Simulation summary

| Formula | Symmetry | Case | experiment | Theory | Remark | Theoretical band gap E_g [eV] |
|---|---|---|---|---|---|---|
| In2Si2O7 | C2/m | - | - | r2SCAN meta-GGA | - | 3.60 |
| SmAs2O4Br | P4/mmm | - | - | HSE06 hybrid DFT | - | 0.00 |
| SnNi2Sc5 | I4/mcm | - | - | r2SCAN meta-GGA | - | 0.00 |
| C12H16Cl2AgN4O2 | P-1 | - | - | HSE06+D3(BJ) | doubtful: a missing or small moment may come from starting with too little spin, or none | 0.00 |
| thallium(I) hexafluoroantimonate | R-3m | - | - | HSE06 hybrid DFT | - | 5.64 |
| Al3Ti3CN5 | P3m1 | - | - | HSE06 hybrid DFT | - | 0.00 |
| AgCu3K3Cs | Pmm2 | - | - | HSE06 hybrid DFT | - | 0.00 |
| gold | Fm-3m | - | band gap = 0 eV (a metal, no gap) | DFT (PBEsol) | - | 0.00 |
| Xe | Im-3m | at 2 GPa | Xe (Fm-3m) at ambient pressure: band gap = 9.28 eV (experimental value quoted from Haensel et al.) | SCAN0 | - | 8.54 |
| ZnTe | F-43m | on the r2SCAN+rVV10 structure | band gap = 2.3 eV (bulk) | an optimally tuned hybrid with spin-orbit coupling | - | 2.35 |
| MoTi2Ge2Si4 | - | (001)-oriented film, approximately 13 Å thick, indexed in the ordered unit cell, with Sn on the outermost Si sites | - | HSEsol | - | 0.00 |
| PbLi2SiSe2S2 | C2 | - | - | HSE06 hybrid DFT | - | 2.58 |
| Rb2SeBr4 | I4/mmm | - | - | DD-PBE0 | - | 4.30 |
| AgCuBeSiS4 | I-4 | - | - | r2SCAN+D3(BJ) | - | 1.99 |
| ZnCoZr | Cmcm | uniaxial strain ε = -0.8% along [001] | - | HISS | - | 0.00 |
| ordered Ti2Si0.5Sn0.5 | C2/m | - | - | DFT (PBEsol) | - | 0.00 |
| ordered Hf0.5Zr0.5O2 | Cmmm | 3 GPa | - | DFT (PBEsol) | - | 3.66 |
| SnThN | P4/nmm | - | - | HSE06 hybrid DFT | - | 0.00 |
| TaPd2 | I4/mmm | - | - | r2SCAN meta-GGA | - | 0.00 |
| GaSc6S4 | Cmcm | - | - | HSE06 hybrid DFT | - | 0.00 |
| Pr2SiO4(CN2) | P-1 | - | - | HSE06 hybrid DFT | 4f levels left out | 5.10 |
| Rb2MgPaSe4 | P2/m | - | - | r2SCAN+rVV10 | - | 0.73 |
| calcium molybdenum oxide | P4/nbm | - | CaMoO4 (I41/a): band gap = 4.76 eV (single crystal, optical absorption edge) | HSE03 | - | 4.25 |
| Cd2Sn2As2BiSb | C2 | - | - | CAM-B3LYP | - | 1.81 |